Calculated properties

1. HfZr2S6 (P-31m): rev-vdW-DF2 volume 22.2 A^3/atom
2. MgZnSeS (No. 9): PBEsol+D3 volume 22.0 A^3/atom
3. K2NaInI4 (No. 10), +1.5% uniaxial strain along [010]: r2SCAN+rVV10 volume 40.4 A^3/atom
4. Cu6SnWSeS7 (No. 160): r2SCAN+SOC volume 20.2 A^3/atom
5. ordered In0.25Ga0.75Se (No. 186): r²SCAN volume 26.9 A^3/atom
6. MoS0.75Se1.25 (No. 194), disordered solid solution: r2SCAN+rVV10 volume 19.8 A^3/atom
7. L21 MnFe2Si, +1.5% biaxial strain in the (001) plane: MACE-MPA-0 (machine-learned potential) volume 11.0 A^3/atom; vs experimental value: unstrained MnFe2Si (Fm-3m): volume 10.92 Å³/atom (diffraction)
8. TlTbS2 (R-3m): r2SCAN+rVV10 volume 25.9 A^3/atom